Computed values

As4S [C2/c, no. 15] by HSE06 hybrid DFT → theoretical minimum direct band gap 1.03 eV
NaSbTe2 [Cc] by r2SCAN meta-GGA → E_form -0.53 eV/atom
Ta2Bi [P-3m1, no. 164] by r2SCAN+rVV10 → density 12.70 g/cc, decomposition energy (negative if stable) 190 meV atom⁻¹, cohesive energy per atom 6.22 eV/atom, DOS(EF) 0.81 per eV per atom
SrNi2 [Fd-3m, no. 227] by r2SCAN meta-GGA → bulk modulus K 81 GPa
V2GaN [P63/mmc] by r2SCAN meta-GGA → density 6.68 g/cc, cohesive energy per atom 5.10 eV/atom
ordered Si0.5Ge0.25Sn0.25 [Pmm2, no. 25], (001) plane strained biaxially by +0.75% by DFT (PBEsol) → GH 43.91 GPa, Hill-averaged Young's modulus 108.4 GPa, E_strain 0.897 meV atom⁻¹, average in-plane normal stress (+ tensile, − compressive) 0.859 GPa, VRH Poisson's ratio 0.234, vL (polycrystal) 5.442 km/s
LiCdAl3As4 [P63mc, no. 186] by HSE06+D3 → theoretical minimum direct band gap 2.10 eV, density 4.37 g/cc, decomposition energy (negative if stable) 66 meV atom⁻¹
LiSbO3 [R-3, no. 148] by r2SCAN meta-GGA → V/N 11.3 Å³ per atom; vs experimental value: LiSbO3 (Pnna): volume 10.78 Å³/atom (diffraction)